Calculated properties

C4H5N9Zn (P2_1/c), vacancy on the H sublattice (V_{H}), site 4e at 0.15 0.63 0.75 by r2SCAN+rVV10 with HSE06 band edges -> charge-state transition level (+1/0) referenced to the VBM 2.03 eV, charge-state transition level (+1/0) under the CBM 3.59 eV, charge-state transition level (0/-1) referenced to the VBM 4.16 eV, charge-state transition level (0/-1) under the CBM 1.47 eV
MnCoMg30O32 (P4/mmm) by r2SCAN+U -> ΔHf -2.95 eV/atom
ReAl12 (Im-3), (001) surface, 7.5 Å film by hybrid DFT (HSE06) (remark: doubtful) -> work function Φ 3.94 eV
InNa3I2Cl4 (P-1), +3% biaxial strain in the (001) plane by hybrid DFT (HSE06) -> frequency of the lowest Γ-point optical mode (negative values denote imaginary frequencies) -38.19 cm^-1
MoW4Ta2 (R-3m), +1.6% uniaxial strain along [0001], other dimensions held by PET-MAD-S 1.6 (machine-learned potential) -> frequency of the lowest Γ-point optical mode (negative values denote imaginary frequencies) 113.1 cm^-1
K3MgBr5 (I4/mcm) by r2SCAN+rVV10 -> ΔHf -1.87 eV/atom
Au5Cu6Ge (Immm) by DFT (r2SCAN) -> real part ε1 of the complex permittivity for 633 nm light -14, imaginary part of the relative permittivity at 633 nm 10
film of CoSi2 on O-terminated diamond(001) by r2SCAN with HSE06 band edges (remark: this method failed its lab check) -> n-type SBH 3.18 eV, p-type SBH 2.11 eV
Cr3Ba5O12F (P6_3) by r2SCAN+U and HSE06 -> band center of the strongest IR absorption 748 cm^-1, intensity of the strongest infrared line 4211 km/mol, total infrared intensity 13220 km/mol, maximum polar-mode LO frequency ωLO 890 cm^-1
HgGeS (Pmn2_1) by DFT-PBEsol -> frequency of the lowest Γ-point optical mode (negative values denote imaginary frequencies) 22.08 cm^-1
GaN, S–S complex (S_{N}–S_{N}) by hybrid DFT (HSE06) (remark: shallow levels aren't counted) -> equilibrium charge state over the whole gap 2 e
SnBr4 (I-42m) by HSE06+BSE -> Eb (lowest direct exciton) 1.920 eV, excitation energy of the lowest-lying bright excitonic state 2.562 eV
Sr3B2S6 (C2/c), interstitial B by hybrid DFT (HSE06) -> charge-state transition level (+3/+2) under the CBM 2.83 eV, charge-state transition level (-1/-2) under the CBM 0.16 eV
AlCuTa (Imma) by hybrid DFT (HSE06) (remark: without LO-TO splitting) -> highest-frequency Γ mode without LO–TO splitting 502 cm^-1
Ni4Dy3Gd (Pm) by DFT (r2SCAN) -> shear modulus μ 20 GPa, Young's modulus 56 GPa
Rh4GeAs3 (Pm) by DFT (r2SCAN) -> ΔHf -0.57 eV/atom
C14 Fe2Sc (P6_3/mmc) by PBE+D3 -> magnetic moment 0.83 μ_B/atom [experiment: net moment = 0.773 μB/atom (at 4 K, from magnetisation isotherms, on a powder)]
hexagonal Li3P (P63/mmc), C on P's site by hybrid DFT (HSE06) -> charge-state transition level (+1/0) referenced to the VBM 0.25 eV, charge-state transition level (+1/0) under the CBM 1.05 eV, charge-state transition level (0/-1) referenced to the VBM 0.89 eV, charge-state transition level (0/-1) under the CBM 0.41 eV
Ni4YAs2 (P4_2/mnm) by DFT (r2SCAN) -> dimensionless electron–phonon coupling (EPC) strength λ 0.26, share of the total EPC constant due to the three lowest-frequency phonon branches 12 %, Tc 0.00 K, superconducting critical temperature Tc (anisotropic calculation) 0.00 K, Sommerfeld constant γ including the electron-phonon factor (1 + λ) 14 mJ/(K² mol of formula units), DOS at EF summed over both spin channels 0.65 per eV per atom
amorphous SiN (atomic ratio Si:N = 42.9:57.1), Br-for-N substitution (Br_{N}), mean over sites, Fermi level at the valence band's top, against solid Br2 and N2 molecules by DFT (r2SCAN) (remark: the same calculation in HSE06 failed its lab check in oxides; a learned potential made the glass; a lower structure may be missing) -> defect formation enthalpy in charge state +2 2.82 eV, defect formation enthalpy in charge state +1 4.27 eV, defect formation enthalpy in charge state 0 5.56 eV, defect formation enthalpy in charge state -1 7.84 eV
SnI4 (P-43m) by r2SCAN+rVV10 -> electron band mass 0.30 m₀
Al8Mn4Ho (I4/mmm) by DFT (r2SCAN) (remark: 4f moments left out) -> relative change in magnetic moment per unit volumetric strain, (dM/M)/(dV/V) 1.46, hydrostatic bulk modulus 96.7 GPa
HgSe (P3221), +2.4% uniaxial strain along [1-100] by mBJ -> electron band mass 0.50 m₀ [experiment: unstrained HgSe (zinc blende, F-43m): electron mass = 0.03 m_e]
Pt4Pd6LiAg (I4/mmm) by DFT (r2SCAN) -> frequency of the lowest Γ-point optical mode (negative values denote imaginary frequencies) 53.31 cm^-1
AgGaS2(110) (I-42d)/AgAlS2(110) (I-42d) heterojunction, fit 2 by r2SCAN+rVV10 with dielectric-dependent hybrid r2SCAN band edges (remark: not checked against measurements) -> valence band offset Ev(AgGaS2) − Ev(AgAlS2) 0.44 eV, conduction band offset Ec(AgGaS2) − Ec(AgAlS2) -0.71 eV
Li4Ni3SbP4O16 (Pm) by r2SCAN+U -> convex hull distance ΔE_hull 113 meV/atom, mass density 3.90 g/cc, formation energy per atom including spin-orbit coupling -2.140 eV/atom
Cu2CdSiTe4(103) (I-42m)/Si(100) (Fd-3m) heterojunction, fit 2 by r2SCAN+rVV10 with HSE06 band edges -> valence band offset Ev(Cu2CdSiTe4) − Ev(Si) -0.279 eV, conduction band offset Ec(Cu2CdSiTe4) − Ec(Si) -0.255 eV
IrLaGe2, (001)-cut slab, about 9 Å thick, with Cu for the outermost Ir by hybrid DFT (HSE06) -> calculated band gap 0.00 eV
In3NPSb (P3m1) by DFT (LDA) -> cell volume per atom 24.0 Å³/atom
GeS (P2_12_12_1) by DFT (r2SCAN) -> calculated band gap 1.38 eV [experiment: GeS (phase not stated): band gap = 1.65 eV (indirect, bulk)]
graphite/1L-WSe2 by r2SCAN+rVV10 -> unrelaxed work of separation W_sep 0.333 J/m², sheet-to-surface distance 3.54 Å, work function Φ of the contact 4.30 eV, sheet-induced vacuum level shift 0.207 eV
Ti3Si4C7 (R3m) by DFT (r2SCAN) -> εs 17.1